Compound	Symmetry	Case	Theory	Theoretical energy gap [eV]	observed
KAg2PS4	I-42m	-	DFT-HSE06	2.2	optical gap = 2.92 eV (at an unstated temperature, from a Tauc plot)
trigonal Ca2SF2	P-3m1	+4.5% [0001]/[1-100] shear strain	r²SCAN+D4	4.0	-
Y2Ag2Mg2Ga	Cm	-	DFT-HSE06	0.0	-
rhombohedral ScGaF6	R-3	-	DFT-PBEsol	6.5	-
rhombohedral CuSbS3	R-3	-	DFT-HSE06	0.9	-
tetragonal Tl2MoOF5	I4mm	-	r²SCAN+U+rVV10	2.6	-
TiCo2Si6	P-3m1	-	LAK	0.0	-
tetragonal Li2MgGeSe4	I-4	-	DFT-r2SCAN	2.5	-